Computed values

With vdW-DF-cx, we obtain for Pb3SiGe4 (R3m) (remark: doubtful: it includes the strain energy of another functional's geometry) a formation energy from the elements of 0.3 eV atom⁻¹.

Calculations on Ag2PbMnF8 (P2/m) with r²SCAN+U yield a formation energy from the elements of -2.1 eV atom⁻¹.

Calculations on AcCrOsO6 (P312) with r²SCAN+U yield a formation energy from the elements of -2.3 eV atom⁻¹.

Calculations on ordered Hf0.5Ti0.5F3 (Fm-3m) with r²SCAN+U yield a formation energy from the elements of -3.8 eV atom⁻¹.

With r2SCAN meta-GGA, we obtain for monoclinic GaAlO3 a formation energy from the elements of -2.7 eV atom⁻¹.

With DFT (PBEsol), we obtain for ordered Hg0.25Mg0.75Te0.5Se0.5 (Cmm2) a formation energy from the elements of -0.8 eV atom⁻¹.

With r²SCAN+U, we obtain for Sr2Ca6Mn8O23 (Pmm2) a formation energy from the elements of -2.5 eV atom⁻¹.

Calculations on Nb2Pd9Cu (P4/mmm) with r2SCAN meta-GGA yield a formation energy from the elements of -0.3 eV atom⁻¹.

Calculations on Cs4CdIn2Cl12 (R-3m) with PET-OMAD-S (machine-learned potential) yield a formation energy from the elements of -1.6 eV atom⁻¹.

With r2SCAN meta-GGA, we obtain for TaNi4Al3 (R-3m) a formation energy from the elements of -0.5 eV atom⁻¹.

Calculations on AlSn2GeC3N (Pm) with HSE06 hybrid DFT yield a formation energy from the elements of 0.3 eV atom⁻¹.

With DFT (PBEsol), we obtain for Re3SnGe2 (P6/mmm) a formation energy from the elements of 0.4 eV atom⁻¹.

With r²SCAN+rVV10, we obtain for C7H12AgBrN2O7S (P-1) a formation energy from the elements of -0.6 eV atom⁻¹.

With MACE-MPA-0 (machine-learned potential), we obtain for ordered In0.2Ga0.8N (Cm) a formation energy from the elements of -0.4 eV atom⁻¹.

With LAK, we obtain for Heusler Ni2MnSn (Fm-3m) a formation energy from the elements of -0.1 eV atom⁻¹. In the lab, it shows a formation enthalpy of -119 kJ/mol (by high-temperature direct reaction calorimetry).

With r2SCAN meta-GGA, we obtain for Pa3Al (I4/mmm) a formation energy from the elements of -0.1 eV atom⁻¹.

Calculations on Fe3Ge2 (R-3m) with r2SCAN meta-GGA yield a formation energy from the elements of 0.0 eV atom⁻¹.

Calculations on Ca10AlTi8NbSi10O50 (P-1) with r2SCAN meta-GGA yield a formation energy from the elements of -3.3 eV atom⁻¹.

With DFT (PBEsol), we obtain for NbNi6Al (P-6m2) a formation energy from the elements of -0.4 eV atom⁻¹.

With r2SCAN meta-GGA, we obtain for CoCu3Al6 (P3m1) a formation energy from the elements of -0.3 eV atom⁻¹.

Calculations on Y2Ru3PtSi4 (P-4m2) with r2SCAN meta-GGA yield a formation energy from the elements of -1.0 eV atom⁻¹.

Calculations on Na2HfF6 (P-31m) with PET-MAD-S 1.6 (machine-learned potential) yield a formation energy from the elements of -3.7 eV atom⁻¹.

Calculations on Zn3Ga2Se6 (R3) with r2SCAN meta-GGA yield a formation energy from the elements of -0.8 eV atom⁻¹.

With HSE06 hybrid DFT, we obtain for Ta2B (R3m) (remark: doubtful: it includes the strain energy of another functional's geometry) a formation energy from the elements of -0.4 eV atom⁻¹.

With DFT-LDA, we obtain for AgScS2 (I-42d) (remark: doubtful: it includes the strain energy of another functional's geometry) a formation energy from the elements of -1.3 eV atom⁻¹.

With r2SCAN meta-GGA, we obtain for CaPd3In2 (P63/mmc) a formation energy from the elements of -0.7 eV atom⁻¹.

Calculations on K3LaPu2S6 (C2/m) with r²SCAN+rVV10 yield a formation energy from the elements of -2.0 eV atom⁻¹.

Calculations on Zr4CoZn (P4/mcc) with r2SCAN meta-GGA yield a formation energy from the elements of -0.2 eV atom⁻¹.

Calculations on ZrTiSn (I4/mmm) with HSE06 hybrid DFT (remark: doubtful: it includes the strain energy of another functional's geometry) yield a formation energy from the elements of -0.6 eV atom⁻¹.

Calculations on Sc3Ga3Al (C2/m) with r2SCAN meta-GGA yield a formation energy from the elements of -0.6 eV atom⁻¹.

Calculations on ordered Na1.5Li0.5TiO3 (C2/m) with r2SCAN meta-GGA yield a formation energy from the elements of -2.7 eV atom⁻¹.

With r2SCAN meta-GGA, we obtain for FeNiAl2 (Fm-3m) a formation energy from the elements of -0.4 eV atom⁻¹. When AlFe0.5Ni0.5 (alloy, Pm-3m) is measured, the formation enthalpy is -89 kJ/mol (high-temperature direct synthesis calorimetry).